Computed values

r²SCAN with HSE06 band edges run on ordered Hg0.5Cd0.5O (No. 12), F-for-O substitution (F_{O}), in equilibrium with the host's decomposition products (remark: further charges may be stable; The perfect crystal gains by a distortion that a defect or a carrier set off in another calculation, so it is probably unstable at 0 K, and these numbers are for the undistorted form) finished: formation energy with Fermi level at valence band top (charge -1) = 3.16 eV
r²SCANh run on Ag15Al16LiS24Se8 (No. 1) finished: magnetic moment = 0.00 μB per atom
r²SCAN+rVV10 with HSE06 band edges run on Ca2SrTe3 (No. 71), N-for-Te substitution (N_{Te}), Wyckoff position 4j (0.5, 0, 0.17) finished: zero phonon line (electron capture at charge 0) = 1.79 eV, relaxation energy (electron capture at charge 0) = 0.62 eV, mean phonon energy (electron capture at charge 0) = 20 meV, lower bound on the Huang Rhys factor (electron capture at charge 0) = 31.0, classical barrier to nonradiative capture (electron capture at charge 0) = 0.54 eV, emission peak if radiative (electron capture at charge 0) = 1.16 eV
r²SCAN run on Ca2Ga3Zn (No. 69) finished: mean Bader charge (Ca) = 1.37 e, mean Bader charge (Zn) = -0.48 e, mean Bader charge (Ga) = -0.75 e
TASK run on AlAs4GaIn2 (No. 121) finished: calculated band gap = 1.43 eV
HSE06 + SOC run on half-Heusler PdSbY, mobile electrons finished: Seebeck coefficient at 600 K (doping 1e+18 per cm³) = -12 μV/K, Seebeck coefficient at 600 K (doping 1e+19 per cm³) = -373 μV/K, Seebeck coefficient at 600 K (doping 1e+20 per cm³) = -263 μV/K, Seebeck coefficient at 600 K (doping 1e+21 per cm³) = -90 μV/K
GGA-PBEsol run on Zn2ScAl3O8 (Cm) finished: electron effective mass = 0.37 electron masses
r²SCAN+rVV10 run on WTeSe (P63mc) finished: density = 9.37 g/cm³, energy above competing phases = 45 meV/atom, cohesive energy = 4.83 eV/atom
r²SCAN run on Ag5AuY6(001) surface (No. 65), terminated by 3 Ag, with 3 Y beneath and, on the other side, terminated by 3 Y, with Ag2Au beneath finished: mean surface energy = 1.27 J/m², mean tensile surface stress averaged over directions = 0.8 N/m
r²SCAN+rVV10 run on ordered BeTe0.5Se0.5 (No. 122) finished: lattice thermal conductivity along a at 300 K by the Boltzmann equation in r2SCAN = 44.26 W/(m K), lattice thermal conductivity along b at 300 K by the Boltzmann equation in r2SCAN = 44.26 W/(m K), lattice thermal conductivity along c at 300 K by the Boltzmann equation in r2SCAN = 44.75 W/(m K), free path beyond which half of the heat is carried at 300 K by the Boltzmann equation in r2SCAN = 165.0 nm, mean lattice thermal conductivity with one isotope of each element at 300 K by the Boltzmann equation in r2SCAN = 70.44 W/(m K), share of the heat-carrying phonons' scattering that is by four-phonon collisions at 300 K by the Boltzmann equation in r2SCAN = 6.0 %
PBEsol+DMFT run on AlB2-type manganese diboride finished: largest lasting moment of a d shell in the paramagnet = 1.808 μB, largest instantaneous moment of a d shell = 2.494 μB
r²SCAN run on γ-titanium monoaluminide, dilute Ru impurity (remark: it replaces Al) finished: heat of solution at saturation = 0.56 eV, change of volume = -3.9 Å³ per solute atom
LAK run on stannite copper zinc tin selenide finished: volume = 24.4 Å³ per atom; vs experimental value: volume 22.93 Å³/atom (diffraction)
r²SCAN+rVV10 run on C6H13NO4 (P2/c) finished: electron density of states mass = 8.0 m_e, effective density of conduction states at 300 K = 5.7e+20 per cm³, distance to the next conduction band = 0.05 eV, hole mass = 2.1 m_e, hole density of states mass = 5.9 m_e, effective density of valence states at 300 K = 3.6e+20 per cm³
r²SCAN run on Nb2Pd6Ru (No. 12) finished: volume = 15.2 Å³ per atom
r²SCAN+rVV10 run on AuI3Rb (No. 12) finished: elastic constant (C46) = -2.6 GPa
r²SCAN+rVV10 with HSE06 band edges run on Ir(100) [Fm-3m] on PrOCl(001) [P4/nmm] (remark: this method failed a lab check: a barrier's change between two metals on one substrate; 4f levels left out) finished: electron barrier = 2.65 eV, hole barrier = 3.25 eV
r²SCAN+rVV10 run on CsRbSeTe (No. 156) finished: volume = 44.7 Å³ per atom
r²SCAN run on Pd4SiSr (No. 51) finished: nearest neighbours (Pd–Si) = 2.38 Å, nearest neighbours (Sr–Pd) = 3.05 Å
r²SCAN+rVV10 run on Ar(100) [Fm-3m] grown on AgCl(100) [Fm-3m] finished: work of separation = 0.14 J/m², shortest distance across = 3.45 Å, interface dipole = -0.24 eV
r²SCAN run on calcium pentafluoroaluminate (No. 71) finished: volume = 13.4 Å³ per atom; vs experimental value: CaAlF5 (C2/c): volume 13.09 Å³/atom (diffraction)
r²SCAN+rVV10 run on Br3Cs2F2Rb3 (No. 139) finished: electron density of states mass = 0.47 m_e, effective density of conduction states at 300 K = 8e+18 per cm³, distance to the next conduction band = 0.88 eV, hole mass = 6.0 m_e, hole density of states mass = 9.8 m_e, effective density of valence states at 300 K = 7.7e+20 per cm³
r²SCAN run on BaPd2Zn2 (Fddd) finished: resistivity times mean free path along worst axis = 35.4 ×10⁻¹⁶ Ω m²
r²SCAN shifted to the HSE06 gap run on RbUO3F (P21/m) finished: onset of direct absorption at 1 per μm = 3.90 eV, calculated onset above band gap = 0.02 eV, onset of direct absorption at 10 per μm = 4.11 eV, direct absorption at 589 nm = 0.00 per μm, efficiency of an ideal solar cell 0.5 μm thick by direct absorption = 0.1 %